Reported measurements

Experiments find that LiSn (P2/m, 6 atoms per cell, diffraction) has a volume of the unit cell of 123 Å³. Experiments find that MgZn2 (P63/mmc, Z = 4, diffraction) has a volume of the unit cell of 195 Å³. Experiments find that BaCuSe2O6 (Pmn21, 40 atoms per cell, diffraction) has a volume of the unit cell of 629 Å³. Experiment gives Mn3Ta2O8 (tetragonal anion-deficient fluorite-related, I41/a, 104 atoms per cell, single crystal, 100 K, single-crystal XRD) a volume of the unit cell of 1230 Å³. Experiments find that Ta (cubic, Im-3m, 2 atoms per cell) has a volume of the unit cell of 36 Å³. Experiment gives PrInO3 (Pnma, 20 atoms per cell, powder XRD) a volume of the unit cell of 272 Å³. Experiment gives AuZn3 (cubic, Pm-3n, Z = 8) a volume of the unit cell of 494 Å³. Experiments find that BeO (wurtzite, P63mc, Z = 2) has a volume of the unit cell of 28 Å³. Experiment gives Sr3Hg2 (U3Si2 type, P4/mbm, 10 atoms per cell) a volume of the unit cell of 359 Å³. Experiment gives SiO2 (P6222, 9 atoms per cell, diffraction) a volume of the unit cell of 119 Å³. Experiment gives Cu2HgGeS4 (Pmn21, 16 atoms per cell, X-ray powder diffraction) a volume of the unit cell of 318 Å³. Experiments find that Cu (Fm-3m, 4 atoms per cell) has a volume of the unit cell of 47 Å³. Experiments find that CuN3 (I41/a, 32 atoms per cell) has a volume of the unit cell of 418 Å³. Experiments find that URe2 (P63/mmc, Z = 4, diffraction) has a volume of the unit cell of 219 Å³. Experiment gives Ba2Mg3Al (P63/mmc, 24 atoms per cell, 293 K, diffraction) a volume of the unit cell of 706 Å³. Experiment gives ZnCo3N (Pm-3m, Z = 1) a volume of the unit cell of 53 Å³. Experiment gives H15RhBr3N5 (Pnma, Z = 4, diffraction) a volume of the unit cell of 1040 Å³. Experiments find that NbSb2 (C2/m, 12 atoms per cell, 130 K, diffraction) has a volume of the unit cell of 267 Å³. Experiments find that Bi2AuO5 (P4/ncc, 32 atoms per cell, diffraction) has a volume of the unit cell of 453 Å³. Experiment gives KNi3P3O11 (P21/c, 72 atoms per cell, 296 K, diffraction) a volume of the unit cell of 809 Å³. Experiments find that ThH6N2O10 (C2/c, Z = 4, 110 K, diffraction) has a volume of the unit cell of 738 Å³. Experiment gives CsCaCl3 (perovskite, Pm-3m, Z = 1) a volume of the unit cell of 157 Å³. Experiments find that In2HgSe4 (I-4, 14 atoms per cell) has a volume of the unit cell of 392 Å³. Experiment gives La2C3 (I-43d, 40 atoms per cell) a volume of the unit cell of 685 Å³.